formula; space group; system; functional; remark; result; experiment
R-3m MgAl2Se4(0001) on I41/amd TiO2(101); -; -; r2SCAN+rVV10 with HSE06 band edges; -; "valence offset (film less substrate) 2.99 eV; conduction offset (film less substrate) 1.36 eV"; -
BaIn2Te4; Cccm; at T = 300 K; r2SCAN+rVV10; -; "cubic forces at classical thermal displacements percent of harmonic 21; four phonon percent of heat carrying phonons scattering 9; tunnelling percent of conductivity 5"; -
CdGa2SnAs4; I-42m; -; r2SCAN+rVV10 shifted to the HSE06 gap; -; "refractive index at 589 nm (across c) 4.26; refractive index at 589 nm (along c) 4.22"; -
CmHBr2; P6_3/mmc; -; r2SCAN+rVV10 shifted to the HSE06 gap; -; "refractive index at 589 nm (across c) 2.17; refractive index at 589 nm (along c) 2.08"; -
Ta3Al5; Cmmm; -; DFT-r2SCAN; -; "plasma frequency 4.41 eV; rms Fermi velocity 5.60 ×10⁵ m/s; resistivity times mean free path 15.1 ×10⁻¹⁶ Ω m²; lowest plasma frequency 4.14 eV; highest plasma frequency 4.74 eV; resistivity times mean free path along best axis 13.3 ×10⁻¹⁶ Ω m²"; -
BaNiNpS3; Cmcm; -; DFT-r2SCAN; -; "vibrational free energy (50 K) 31 meV/atom; vibrational free energy (100 K) 27 meV/atom; vibrational free energy (200 K) 8 meV/atom; vibrational free energy (298 K) -23 meV/atom; vibrational free energy (600 K) -158 meV/atom; vibrational free energy (1000 K) -398 meV/atom"; -
C8H10N4OS2; P2_1; -; r2SCAN+rVV10; -; "mean Bader basin volume (C) 8.9 Å³; mean Bader basin volume (H) 5.7 Å³; mean Bader basin volume (O) 17.5 Å³; mean Bader basin volume (N) 13.4 Å³; mean Bader basin volume (S) 26.2 Å³"; -
VAlGe; Fdd2; -; DFT-r2SCAN; -; "shear modulus 95.2 GPa; Young's modulus 225 GPa; Poisson ratio 0.18; density 5.74 g/cm³; hydrostatic bulk modulus 118 GPa; universal anisotropy index 0.47"; -
T-yttrium tantalate; I4_1/a; N-on-O substitution; r2SCAN with HSE06 band edges; further charges may be stable; "zero phonon line (electron capture at charge 0) 4.14 eV; relaxation energy (electron capture at charge 0) 1.34 eV; mean phonon energy (electron capture at charge 0) 51 meV; lower bound on the Huang Rhys factor (electron capture at charge 0) 26.3; classical barrier to nonradiative capture (electron capture at charge 0) 1.45 eV; emission peak if radiative (electron capture at charge 0) 2.79 eV"; -
pyrite-type lead(IV) oxide; Pa-3; -; DFT (LDA); -; volume 12.6 Å³/atom; PbO2 (P42/mnm): volume 13.88 Å³/atom (diffraction)
LiSi3As3; Pbam; temperature: 300; r2SCAN+rVV10; -; "lattice thermal conductivity in its best direction at 300 K by the Boltzmann equation in r2SCAN 20.46 W/(m K); mean lattice thermal conductivity with one isotope of each element at 300 K by the Boltzmann equation in r2SCAN 9.01 W/(m K); share of the heat-carrying phonons' scattering that is by four-phonon collisions at 300 K by the Boltzmann equation in r2SCAN 11.5 %; free path beyond which half of the heat is carried at 300 K by the Boltzmann equation in r2SCAN 83.9 nm; lattice thermal conductivity along a at 300 K by the Boltzmann equation in r2SCAN 4.60 W/(m K); lattice thermal conductivity along b at 300 K by the Boltzmann equation in r2SCAN 1.65 W/(m K)"; -
Fm-3m CoSi2(111) on I41/amd Mo2N(101); -; -; r2SCAN+rVV10; -; "shortest distance across 2.40 Å; contact potential 1.48 eV"; -